Computed values

DFT-r2SCAN gives CuAu8Ga2 [No. 12] a first-neighbor distance r(Au–Ga) of 2.54 Å, a first-neighbor distance r(Cu–Au) of 2.60 Å and a first-neighbor distance r(Cu–Ga) of 2.60 Å. DFT-r2SCAN predicts that Ti2Mn3Co [No. 166] has a ⟨V_Bader⟩(Ti) of 11.8 Å3, a ⟨V_Bader⟩(Mn) of 15.1 Å3 and a ⟨V_Bader⟩(Co) of 15.9 Å3. DFT-r2SCAN predicts that Sc2Rh2In3 [No. 12] has a bare intraband plasma frequency ħω_p of 3.80 eV, a minimum Drude plasma frequency over polarization directions of 3.20 eV, a lowest plasmon energy of 12.62 eV, an αs (opaque sample) of 45 %, a T_vis of a 10 nm film of 28 % and a hyperbolic spectral bandwidth Δ(ħω) of 0.00 eV. r²SCAN+rVV10 with HSE06 band edges gives the Br_{S} defect in MgPSeS2 [No. 12] (in the growth limit that most favours this defect) a formation energy in the +1 charge state with the Fermi level at the valence band maximum of -0.09 eV, a formation energy in the 0 charge state with the Fermi level at the valence band maximum of 1.53 eV and a formation energy in the -1 charge state with the Fermi level at the valence band maximum of 3.57 eV. DFT-PBEsol predicts that cesium hydrogen fluoride [No. 194] has a V/N of 22.9 A^3/atom. r²SCAN+U predicts that Ca4FeO5 [No. 12] has a phonon cutoff frequency of 584 1/cm, a ⟨ωph⟩ of 292 1/cm, a Debye temperature from the mean phonon frequency of 559 K, a width of the largest phonon bandgap of 0 1/cm, a vibrational zero-point energy of 54.2 meV per atom and a cV(298 K) of 0.706 J/g·K. DFT-r2SCAN gives LaCeCu2Ge2 [No. 164] an abs(CQ) for Cu of 45.3 MHz, a highest pure quadrupole resonance frequency of copper of 22.7 MHz, a principal EFG component Vzz at the Ge site of -2.37 ×10²¹ V/m², an asymmetry parameter of the electric field gradient at Ge of 0.00, an abs(CQ) for Ge of 11.2 MHz and a highest pure quadrupole resonance frequency of germanium of 1.87 MHz. r²SCAN+rVV10 predicts that NaZnMoO4(OH) [No. 62] has a V/N of 12.1 A^3/atom. As measured, NaZnMoO4(OH) (Pnma) has a volume of 12.46 Å³/atom (diffraction). r²SCAN+U predicts that Ba2InWO6 [No. 139] has an absolute value of the spin moment μS at the W site (SOC included) of 0.40 μB. DFT-r2SCAN gives KCoTiSe3 [No. 11] an electron band mass of 1.20 m_e. r²SCAN+rVV10 with HSE06 band edges predicts that HfO2(001) (Pbca) covered by RbBr(100) has a VBO (RbBr relative to HfO2) of 0.540 eV and a CBO (RbBr relative to HfO2) of -0.109 eV. DFT-r2SCAN predicts that Pd2AgB [No. 160] has a DOS near EF (about ±0.2 eV) of 0.226 states/eV per atom, a ⟨vF⟩ of 8.037 10⁵ m/s, a directionally averaged bare plasma frequency of 5.732 eV, a basal-plane Drude plasma energy ħω_p of 5.184 eV, an ωp ∥ c of 6.697 eV and an orientation-averaged ρλ product of 13.91 10⁻¹⁶ Ω m². r²SCAN+rVV10 gives NaTlSr2Cl6 [No. 146] a mh (∥ ab) of 7.3 m_e and a c-axis hole effective mass of 3.8 m_e. DFT-r2SCAN gives non-crystalline GeAsTeSe (atomic ratio Ge:As:Te:Se = 24:30:26:20) (remark: a learned potential made the glass) a low-frequency dielectric constant of 16.3. DFT-r2SCAN predicts that TiNb12Al3 [No. 47] has a real part of the dielectric function at 633 nm of -5.4 and an optical dielectric constant (imaginary part, 633 nm) of 28. DFT-r2SCAN gives CdRu2O6 [No. 162] an electron eff. mass (ab plane) of 1.1 m_e and a me* along c of 2.4 m_e.